Simulation summary

Crystal & Symmetry & Case & observed & Theory & Result \\
\hline
ordered Zr$_{0.5}$Ti$_{0.5}$B$_{2}$ & #191 & - & - & r2SCAN, harmonic & ratio of the lowest phonon gap's upper edge to its lower (1 if there is no gap) by r2SCAN 1.26; zero-point energy by r2SCAN 96.4 meV per atom; vibrational entropy at 298 K by r2SCAN 31.8 J/(mol K) \\
TiAlN$_{2}$ & #122 & - & - & PET-OMAD-S (machine-learned potential) & lowest optical phonon at the zone centre (negative if imaginary) 179.3 cm⁻¹; mean linear thermal expansion coefficient at 300 K 3.264 10⁻⁶/K; mean Grüneisen parameter at 300 K 0.733; heat capacity at constant pressure at 300 K 70.40 J/(mol K); entropy at 298.15 K 56.48 J/(mol K) \\
MgH(BH4) & P212121 & - & - & a learned potential, harmonic, at constant volume, on a structure that the potential relaxed and DFT didn't & harmonic heat capacity at 298 K by a learned potential 72.1 J/(mol K) \\
Pt$_{2}$CuAl & #139 & - & - & r2SCAN, harmonic, at constant volume & harmonic heat capacity at 298 K by r2SCAN 93.6 J/(mol K) \\
CsCl-type ScRu & - & - & - & PET-OMAD-S (machine-learned potential) & mean linear thermal expansion coefficient at 300 K 8.963 10⁻⁶/K; mean Grüneisen parameter at 300 K 1.550; heat capacity at constant pressure at 300 K 47.28 J/(mol K); entropy at 298.15 K 62.32 J/(mol K) \\
Pb$_{3}$STe$_{2}$ & #164 & - & - & PET-OMAD-S (machine-learned potential) & entropy at 298.15 K 320.46 J/(mol K) \\
KNi$_{2}$S$_{2}$ & #139 & - & band gap = 0 eV (a metal, no gap), Sommerfeld coefficient = 68 mJ/(mol K²) (from 1.8 to 20 K, from the heat capacity, on a polycrystal) & PBEsol+DMFT at 600 K with a fixed double counting, paramagnetic & paramagnet's gap by DMFT 0.0 eV; mass enhancement by DMFT 1.8; electronic heat capacity coefficient γ by DMFT, per formula unit 25.3 mJ/(mol K²); largest instantaneous local moment along one axis by DMFT 1.08 μB; paramagnet's largest lasting local moment along one axis by DMFT 0.3 μB \\
Ca$_{3}$Zn$_{4}$Ga$_{7}$ & #71 & - & - & a learned potential, quasi-harmonic to first order, at constant pressure, on a structure that the potential relaxed and DFT didn't & heat capacity at constant pressure at 300 K by a learned potential 349 J/(mol K) \\
TlCuS & P4/nmm & element: Cu & - & a learned potential, harmonic, at constant volume, on a structure that the potential relaxed and DFT didn't & harmonic heat capacity at 298 K by a learned potential 72.0 J/(mol K) \\
LaRu$_{4}$Sb$_{12}$ & #204 & - & - & PBEsol, quasi-harmonic to first order, at constant pressure, with the electrons' part, if any & heat capacity at constant pressure at 300 K by PBEsol 415 J/(mol K) \\
griceite (LiF) & - & - & linear thermal expansion coefficient = 34.2 10⁻⁶/K (rock-salt, bulk value), Grüneisen parameter = 1.66, heat capacity = 41.6 J/(mol K) (298.15 K, evaluated compilation), standard entropy = 8.6 cal/(mol K) (298 K) & PBEsol & mean linear thermal expansion coefficient at 300 K 30.94 10⁻⁶/K; mean Grüneisen parameter at 300 K 1.658; heat capacity at constant pressure at 300 K 42.14 J/(mol K); entropy at 298.15 K 34.98 J/(mol K) \\
TaPd$_{2}$ & #71 & - & - & PBEsol & lowest optical phonon at the zone centre (negative if imaginary) 122.0 cm⁻¹; mean linear thermal expansion coefficient at 300 K 8.561 10⁻⁶/K; mean Grüneisen parameter at 300 K 2.252; heat capacity at constant pressure at 300 K 74.22 J/(mol K); entropy at 298.15 K 108.63 J/(mol K) \\
NaMgGa$_{4}$ & #187 & - & - & PBEsol, harmonic, at constant volume & harmonic heat capacity at 298 K by PBEsol 142.8 J/(mol K) \\
CdZnSSe & #156 & - & - & PET-OMAD-S (machine-learned potential) & lowest optical phonon at the zone centre (negative if imaginary) 46.55 cm⁻¹; mean linear thermal expansion coefficient at 300 K 5.409 10⁻⁶/K; thermal expansion coefficient across the c axis at 300 K 12.58 10⁻⁶/K; thermal expansion coefficient along the c axis at 300 K -8.941 10⁻⁶/K; mean Grüneisen parameter at 300 K 0.593; heat capacity at constant pressure at 300 K 93.84 J/(mol K) \\
quadruple perovskite CaCu$_{3}$Fe$_{4}$O$_{12}$ & #204 & element: Cu & - & PBEsol, harmonic, at constant volume & harmonic heat capacity at 298 K by PBEsol 376 J/(mol K) \\
Na$_{2}$HPO$_{4}$ & #31 & - & Na2HPO4 (P21/m): standard entropy = 35.97 cal/(mol K) (298.15 K, adiabatic calorimetry) & r2SCAN, harmonic & ratio of the lowest phonon gap's upper edge to its lower (1 if there is no gap) by r2SCAN 1.32; zero-point energy by r2SCAN 107.2 meV per atom; vibrational entropy at 298 K by r2SCAN 149.6 J/(mol K) \\